Computed values

* antiperovskite tetramanganese nitride (space group Pm-3m), under uniaxial strain of +0.5% in the [001] direction: GGA-PBEsol (remark: doubtful) atomic volume 10.0 Å^3/atom [measured: unstrained Mn4N (Pm-3m): volume 11.57 Å³/atom (diffraction)]
* a-Fe77Si12Zr11: r2SCAN meta-GGA (remark: a learned potential made the glass; this method failed its lab check) κ_lat at T = 300 K 0.78 W/m-K
* Lu2O2(O2) (space group C2/m), N dopant on an O site (N_{O}), 4i site at (0.4, 0, 0.55): r2SCAN with HSE06 band edges FWHM at 300 K of the luminescence from electron capture by a centre of charge 0 0.74 eV
* beta-gallium oxide (space group C2/m), Fe dopant on a Ga site paired with a Li dopant on a Ga site (Fe_{Ga}–Li_{Ga}): r2SCAN meta-GGA (2+/+) double donor level above the valence band -0.07 eV, (+/0) donor level above the valence band 0.29 eV, acceptor ionization energy (0/-) 0.99 eV, (-/2-) double acceptor level above the valence band 1.58 eV
* Cr3RhTe8 (space group R-3m): r2SCAN+rVV10 mean Bader charge on chromium atoms 0.92 e, mean Bader charge on rhodium atoms -0.15 e, mean Bader charge on tellurium atoms -0.33 e
* SrPtGa2Pb (space group I4mm), at 10 GPa: MS2 DOS near E_F (about ±0.2 eV) 0.349 states/eV per atom
* MgRhZn (space group Amm2): HSE06 hybrid DFT K_0 116 GPa
* calcium orthostannate (Ca2SnO4) (space group Pbam), neutral Sn vacancy (V_{Sn}), at the Sn-rich extreme: r2SCAN meta-GGA change in total magnetic moment 0.0 μ_B
* ZrO2, Nb migration by the vacancy mechanism, monoclinic, on Zr's site, paired with a vacancy of Zr, charge -3: RPA+ on HSE06's orbitals (remark: this method missed its lab check) E_m along [0 0 1] 3.26 eV
* CeHf3O8 (space group P-1), Hf vacancy (V_{Hf}), Wyckoff position 2i (0.23, 0.71, 0.99), at the chemical potential limit that most favours the defect: r2SCAN with HSE06 band edges (remark: further charges may be stable) E_form (E_F at midgap) 5.06 eV
* Rb2Mg3GeAs4 (space group C222): r2SCAN+rVV10 atomic volume 26.9 Å^3/atom
* H2TeO4 (space group Pc): HSE06 hybrid DFT computed minimum direct energy gap 3.81 eV, computed energy gap including spin-orbit interaction 3.82 eV, computed min. direct gap (incl. SOC) 3.82 eV